compound; symmetry; expt.; functional; largest spin moment within a sphere [μB]; best other order less best altermagnet [meV per magnetic atom]
spinel Cu2GeO4; I4_1/amd, no. 141; ordered moment 0.89 μB (for Cu, 2 K, neutron powder diffraction); r²SCAN; 0.67; -20